Simulation summary

Within r2SCAN+rVV10, Tl<sub>2</sub>AlF<sub>5</sub> (space group P4/mmm, #123) is found to have a volume of 18 Å³/atom. Experiment gives Tl2AlF5 (Cmcm) a volume of 19.32 Å³/atom (diffraction).

scheelite SrWO<sub>4</sub> (under uniaxial strain of -0.75% in the [110] direction) was studied in DFT (PBEsol), where its volume equals 14 Å³/atom.

Within r2SCAN meta-GGA, La<sub>2</sub>CuZn<sub>3</sub>Ga<sub>4</sub> (space group P-4m2, #115) is found to have a volume of 19 Å³/atom.

Sr<sub>2</sub>Ni<sub>5</sub>Si<sub>4</sub> (space group C2/m, #12) was studied in r2SCAN meta-GGA, where its volume equals 17 Å³/atom.

Within rVV10, TaMo<sub>3</sub>S<sub>7</sub>Se (space group P3m1, #156) is found to have a volume of 19 Å³/atom.

Hf<sub>4</sub>AuGa (space group I422, #97) was studied in vdW-DF3-opt2, where its volume equals 20 Å³/atom.

Li<sub>2</sub>YSbTe<sub>2</sub>Se<sub>2</sub> (space group P2/m, #10) was studied in r2SCAN meta-GGA, where its volume equals 26 Å³/atom.

Ca<sub>5</sub>Ga<sub>2</sub>Bi (space group I4/mcm, #140) was studied in r2SCAN meta-GGA, where its volume equals 30 Å³/atom.

Within r2SCAN meta-GGA, NaCd (space group Fd-3m, #227) is found to have a volume of 24 Å³/atom.

Within r2SCAN+D3(BJ), MgRuIn (space group Amm2, #38) (under biaxial strain of -2.4% in the (001) plane) is found to have a volume of 16 Å³/atom.

La3Ta2N6 (space group I4/mmm) was studied in r2SCAN meta-GGA, where its volume equals 15 Å³/atom. When La3Ta2N6 (I4/mmm) is measured, the volume is 15.38 Å³/atom (293 K, diffraction).

Within r2SCAN+rVV10, C5H5CdIN6O (space group P21/c) is found to have a volume of 14 Å³/atom. As measured, it has a volume of 14.42 Å³/atom (296 K, diffraction).